Computed values

4H-CSi in P63mc, hexagonal, nearest-neighbor N_i–N_C pair; HSE06 (remark: shallow levels aren't counted); highest stable charge 2 e; lowest stable charge 0 e
bilayer with WSTe on top of GaS; r2SCAN+rVV10; binding energy 15.1 meV/Å²; spacing 3.71 Å; interface dipole -0.0122 eV
potassium lutetium sulfide (KLuS2) in R-3m, rhombohedral, holes in the valence band; HSE06 + SOC; Seebeck coefficient at 300 K (doping 1e+18 per cm³) 479 μV/K; Seebeck coefficient at 300 K (doping 1e+19 per cm³) 288 μV/K; Seebeck coefficient at 300 K (doping 1e+20 per cm³) 137 μV/K; Seebeck coefficient at 300 K (doping 1e+21 per cm³) 45 μV/K
MoN5NbSi2 in P3m1, trigonal; r2SCAN; bulk modulus 110 GPa
junction between AlxGa1−xAs (x = 0.5625) and AlAs1−xSbx (x = 0.125) (substrate: GaAs(001)); HSE06 + SOC; electron barrier from the first layer into the second -0.290 eV; hole barrier from the first layer into the second -0.043 eV; theoretical first layer's gap 1.956 eV; theoretical second layer's gap 1.624 eV
Ag3RhF6 in P21/c; r2SCAN; energy above hull 0.0 meV/atom; cohesive energy 3.40 eV/atom; density 6.38 g/cm³
intermetallic HfPt3Zn2 in P-3m1, trigonal; r2SCAN; plasma frequency 4.84 eV; rms Fermi velocity 5.87 ×10⁵ m/s; resistivity times mean free path 13.3 ×10⁻¹⁶ Ω m²; lowest plasma frequency 3.60 eV; highest plasma frequency 5.35 eV; resistivity times mean free path along best axis 11.3 ×10⁻¹⁶ Ω m²
Nd2O2S in P-3m1, trigonal, at 600 K; r2SCAN; lattice thermal conductivity within one 100 nm grain (a) 5.2 W/(m K); lattice thermal conductivity within one 100 nm grain (b) 5.2 W/(m K); lattice thermal conductivity within one 100 nm grain (c) 2.9 W/(m K)
crystalline Ni3Pt on amorphous Al2O3; r2SCAN with HSE06 band edges (remark: a learned potential made the glass; doubtful); hole barrier 3.422 eV
GeSe4Ti in Cmc21, orthorhombic; r2SCAN+rVV10; electron mass within layers 0.66 m_e; electron density of states mass 1.5 m_e; effective density of conduction states at 300 K 4.5e+19 per cm³; distance to the next conduction band 0.00 eV; hole mass 0.59 m_e; hole mass within layers 0.51 m_e
foordite Nb2O6Sn; r2SCAN; highest phonon frequency 912 cm-1; highest longitudinal phonon frequency at gamma 902 cm-1; mean phonon frequency 346 cm-1; Debye temperature of the mean phonon frequency 664 K; widest phonon gap 0 cm-1; zero point energy 64.4 meV/atom
FrMgI3 in P63/mmc; r2SCAN+rVV10; bulk over shear modulus 2.38; longitudinal sound speed 2.15 km/s; transverse sound speed 1.12 km/s; mean sound speed 1.25 km/s; Debye temperature 108 K; minimum lattice thermal conductivity 0.21 W/(m K)
BaCuAgSnS3Se in P1; HSE06; theoretical band gap 1.80 eV
CaTlSeCl in R3m; HISS; theoretical smallest direct gap 3.736 eV
lead niobium oxide (PbNbO3) in Pm-3m, cubic; HSE06; density of states within about 0.4 eV of the Fermi level 0.268 states/eV per atom
intermetallic Ti6GaSn2 in P31m, trigonal, Sn_Ti (q = 0) defect (11-fold site), 27-atom cell; SCAN+rVV10; density of states within about 0.4 eV of the Fermi level 0.849 states/eV per atom
La(CN2)Br in P21/m; r2SCAN; energy above hull 0.0 meV/atom; cohesive energy 5.81 eV/atom; density 5.05 g/cm³
Pt3Te4(0001)/RbTbSe2(10-14); r2SCAN+rVV10 with HSE06 band edges (remark: this method failed a lab check: a barrier's change between two metals on one substrate; 4f levels left out); electron barrier 1.71 eV; hole barrier 0.83 eV
AsNSn in P21/c, monoclinic; r2SCAN+rVV10; electrons per atom (filled shells, Sn 5s) 1.6; band centre from the Fermi level (filled shells, Sn 5s) -6.82 eV; electrons per atom (filled shells, Sn 5p) 2.0; band centre from the Fermi level (filled shells, Sn 5p) -3.83 eV; electrons per atom (filled shells, As 4s) 1.7; band centre from the Fermi level (filled shells, As 4s) -10.50 eV
Ge5SbTe4 in I4/mmm, tetragonal; r2SCAN+rVV10; mean Bader charge (Ge) 0.32 e; mean Bader charge (Sb) -0.07 e; mean Bader charge (Te) -0.39 e
Cd3SeTe5Zn3 in P3m1, trigonal, +2% uniaxial strain along [0001]; PET-MAD-S 1.6+D3(BJ) (machine-learned potential); lowest optical phonon at the zone centre (negative if imaginary) 21.00 cm⁻¹
amorphous As20Se80; r2SCAN with HSE06's shift (remark: a learned potential made the glass; this method failed a lab check: Tauc gap, between like materials); theoretical Tauc gap 1.523 eV
indium gallium telluride (InGaTe2) in I4cm, tetragonal; PBEsol; density 6.359 g/cm³; mean distance to the nearest neighbour 2.818 Å; lattice constant a 8.304 Å; lattice constant c 6.661 Å; shortest distance from Ga to another atom 2.651 Å
rubidium sodium indium fluoride (RbNaInF5) in C2/c, monoclinic; r2SCAN; formation energy -2.93 eV/atom
Pb5S4Se in R-3m, rhombohedral; HSE06 (remark: doubtful); hole mass (harmonic mean over directions) 0.143 m_e
intermetallic Ca4IrBi in C2/c, monoclinic; r2SCAN; plasma frequency 1.84 eV; rms Fermi velocity 3.11 ×10⁵ m/s; resistivity times mean free path 47.9 ×10⁻¹⁶ Ω m²; lowest plasma frequency 1.49 eV; highest plasma frequency 2.11 eV; resistivity times mean free path along best axis 36.2 ×10⁻¹⁶ Ω m²
KLiO5Si2 in P21, monoclinic; HSE06; volume 13.3 Å³/atom; vs lab value: volume 12.99 Å³/atom (150 K, diffraction)
C15H21Br3 in R3, rhombohedral; r2SCAN+rVV10; electron density of states mass 6.4 m_e; effective density of conduction states at 300 K 4.1e+20 per cm³; distance to the next conduction band 0.00 eV; hole mass 10 m_e; hole density of states mass 10 m_e; effective density of valence states at 300 K 7.9e+20 per cm³
calcium manganese tungsten oxide (Ca2MnWO6) in R3, rhombohedral; r2SCAN+U; distance to the next valence band of its spin 0.04 eV
magnesium zinc telluride (MgZnTe2) in P3m1, trigonal; r2SCAN + SOC; undoped Seebeck coefficient (a, 900 K) -641 μV/K; undoped Seebeck coefficient (c, 900 K) -550 μV/K
Pm-3m BaZrO3(100) on P63/mmc BN(0001); r2SCAN+rVV10; work of separation 0.48 J/m²; shortest distance across 2.86 Å; interface dipole 0.35 eV
LiNCO in R3m; PBEsol (remark: without LO-TO splitting); highest zone-center phonon frequency 2288 cm-1